DFT results

| Crystal | Space group | System | Method | Remark | Result | experimental value |
|---|---|---|---|---|---|---|
| SrTi2O5 | C2 | holes | HSE06 + spin-orbit coupling | - | thermopower S with 1e+18 carriers/cm³ at room temperature 687 uV/K; thermopower S with 1e+19 carriers/cm³ at room temperature 488 uV/K; thermopower S with 1e+20 carriers/cm³ at room temperature 290 uV/K; thermopower S with 1e+21 carriers/cm³ at room temperature 89 uV/K | - |
| LiMgAsO4 | Pnma | - | r2SCAN | - | square root of the per-axis mean-square displacement (MSD) of Li at 298 K 0.141 Å; square root of the per-axis mean-square displacement (MSD) of Mg at 298 K 0.077 Å; square root of the per-axis mean-square displacement (MSD) of As at 298 K 0.065 Å; square root of the per-axis mean-square displacement (MSD) of O at 298 K 0.086 Å | - |
| chalcopyrite silver indium selenide | - | point defect Ag_In | DD-RSH-CAM | - | (1-/2-) level relative to the valence band maximum 0.93 eV; (1-/2-) level's depth below the conduction band minimum 0.38 eV | - |
| Al4Ti3Ru | #123 | - | TM | - | volume 15.2 Å³/atom | - |
| ZnCu3La3 | #63 | - | r2SCAN | - | average QTAIM atomic volume of La 25.4 Å³; average QTAIM atomic volume of Cu 20.2 Å³; average QTAIM atomic volume of Zn 21.5 Å³ | - |
| Cs2LiTlCl6 | Fm-3m | +0.5% biaxial strain in the (001) plane | PBEsol | without LO-TO splitting | highest phonon wavenumber at q = 0 (without LO–TO splitting) 260 cm⁻¹ | - |
| Ta2MoN3 | R32 | +2% uniaxial strain along [0001] | HSE06 | - | frequency of the lowest Γ-point optical mode (negative values denote imaginary frequencies) 170.4 cm⁻¹ | - |
| FeMnF6 | #14 | - | r2SCAN+U | - | transport spin polarization for the optimal current direction 0.00 %; largest altermagnetic splitting between spin-up and spin-down bands 0.00 eV; average altermagnetic spin splitting 0.000 eV; energy by which the lowest altermagnetic ordering is favored over its best non-AM competitor -13.9 meV per magnetic atom | - |
| Mg2PoTe | #122 | - | HSE06+D3 | - | calculated bandgap energy 2.70 eV | - |
| In2Se | Cmcm | - | r2SCAN+rVV10 | - | dNN(In–Se) 2.86 Å | - |
| CuAmOSe | P4/nmm | - | r2SCAN | - | reflectance at a wavelength of 450 nm 31 %; reflectance at a wavelength of 550 nm 25 %; reflectance at a wavelength of 633 nm 21 %; reflectance at a wavelength of 650 nm 20 % | - |
| CaSrF4 | #141 | - | r2SCAN | - | average electron effective mass 0.55 m_0 | - |
| Ta2Rh2GaSb | I-42d | electrons | HSE06 + spin-orbit coupling | - | thermopower S with 1e+18 carriers/cm³ at 600 K -552 uV/K; thermopower S with 1e+19 carriers/cm³ at 600 K -356 uV/K; thermopower S with 1e+20 carriers/cm³ at 600 K -176 uV/K; thermopower S with 1e+21 carriers/cm³ at 600 K -52 uV/K | - |
| Au2CdGeS2Se2 | #5 | - | PBEsol | - | frequency of the lowest Γ-point optical mode (negative values denote imaginary frequencies) 33.37 cm⁻¹ | - |
| BaMgSe2O8 | #148 | - | r2SCAN | - | zz component of the Ba electric-field-gradient tensor in its principal axis system 6.52 ×10²¹ V/m²; EFG asymmetry (Ba) 0.00; modulus of the barium nuclear quadrupole coupling e²Qq/h 37.2 MHz; highest ν_NQR(Ba) 18.6 MHz; zz component of the Mg electric-field-gradient tensor in its principal axis system -0.163 ×10²¹ V/m²; EFG asymmetry (Mg) 0.00 | - |
| Sn2CaSrTe4 | #10 | hole transport | r2SCAN + spin-orbit coupling | - | max. power factor/τ (Seebeck magnitude ≥ 100 μV/K, T = 300 K) 2.0 ×10¹⁰ W/(m K² s); max. power factor/τ (Seebeck magnitude ≥ 100 μV/K, T = 600 K) 12 ×10¹⁰ W/(m K² s) | - |
| Ga8As7N | #216 | - | r2SCAN | - | ρ 5.39 g/cm3; energy relative to the most stable decomposition products 135 meV/atom; cohesive energy per atom 3.32 eV per atom; N(EF) 0.06 per eV per atom | - |
| SnMoO5 | P21/c | - | r2SCAN+rVV10 | - | volume 12.1 Å³/atom | - |
| NbInCl3 | #148 | - | r2SCAN+rVV10 | - | formation enthalpy -1.30 eV per atom | - |
| tetragonal bismuth chloride oxide | - | at 600 K | r2SCAN+rVV10 | - | phonon thermal conductivity 2.0 W m-1 K-1; kL (no isotope scattering) 2.0 W m-1 K-1; κL at 100 nm grain size 1.7 W m-1 K-1; lattice thermal diffusivity 0.91 mm²/s; ρc_v 2.16 MJ/(m³ K); Cv-weighted anharmonic phonon linewidth as % of frequency 7.0 | - |
| Bi2La4O9 | #1 | point defect F_O, site 1a at 0.17 0.6 0.58 | r2SCAN with HSE06 band edges | - | (1+/1-) level relative to the valence band maximum 2.43 eV; (1+/1-) level's depth below the conduction band minimum 1.18 eV | - |
| MnVO4·H2O | #15 | - | r2SCAN+U | - | effective electron mass in the b direction 0.95 m_0; conduction-band effective mass at 3° from the c axis 1.2 m_0; electron effective mass at 3° from the normal to the bc plane 14 m_0 | - |
| Sr3B2S6 | #15 | point defect Cl_S, site 8f at 0.22 0.31 0.78, in the growth that favours it most | r2SCAN with HSE06 band edges | - | defect formation energy E^f for a mid-gap Fermi level 1.51 eV | - |
| Fr2H2Po | #15 | - | r2SCAN+rVV10 | - | zz component of the Fr electric-field-gradient tensor in its principal axis system 3.76 ×10²¹ V/m²; EFG asymmetry (Fr) 0.04; zz component of the H electric-field-gradient tensor in its principal axis system 3.12 ×10²¹ V/m²; EFG asymmetry (H) 0.00; modulus of the hydrogen nuclear quadrupole coupling e²Qq/h 0.215 MHz; highest ν_NQR(H) 0.162 MHz | - |
| RuCo2Ga | Fm-3m | - | PBEsol | - | frequency of the lowest Γ-point optical mode (negative values denote imaginary frequencies) 176.8 cm⁻¹ | - |
| ruthenium aluminide | #59 | - | SOGGA | - | volume 13.6 Å³/atom | RuAl (Pm-3m): volume = 13.39 Å³/atom (diffraction) |
| YNaKF5 | #15 | - | r2SCAN | - | average Bader charge of K 0.91 e; average Bader charge of Na 0.90 e; average Bader charge of Y 2.38 e; average Bader charge of F -0.84 e | - |
| Yb3Fe5O12 | Ia-3d | - | r2SCAN+U | - | E above hull 0.0 meV/atom; ρ 7.08 g/cm3; formation energy per atom including spin-orbit coupling -2.429 eV per atom | density = 7.082 g/cm³ (garnet, theoretical density from lattice constant) |
| CuNd2RbS4 | #63 | at 300 K | r2SCAN | - | 50% quantile of the κL-weighted phonon frequency distribution for a 100 nm grain size 51 cm⁻¹; 90% quantile of the κL-weighted phonon frequency distribution for a 100 nm grain size 110 cm⁻¹ | - |
| Al6MnSi4O19 | #11 | - | r2SCAN+U shifted to the HSE06 gap | - | direct-transition absorption onset at α = 1 × 10⁴ cm⁻¹ 2.86 eV; calculated excess of the optical onset over the energy gap 0.01 eV; direct-transition absorption onset at α = 10 × 10⁴ cm⁻¹ 3.47 eV; coefficient of direct absorption for 589 nm light 0.00 per μm; ideal solar cell efficiency for a 0.5 μm thick absorber with direct absorption only 5.6 % | - |
| tantalum monoxide | #221 | - | r2SCAN | - | plasma frequency 5.4 eV; square root of the mean-square Fermi velocity 0.72 ×10⁶ m/s; Allen–Dynes logarithmically averaged phonon energy 20 meV; root-mean-square phonon energy ħω_2 weighted by electron–phonon coupling 27 meV; λ⟨(ħω)²⟩ 370 meV²; energy below which phonons contribute 50% of the EPC constant λ 17 meV | - |
| IrNi2Ba | #166 | - | r2SCAN | - | reflectance at a wavelength of 450 nm 54 %; reflectance at a wavelength of 550 nm 56 %; reflectance at a wavelength of 633 nm 58 %; reflectance at a wavelength of 650 nm 59 % | - |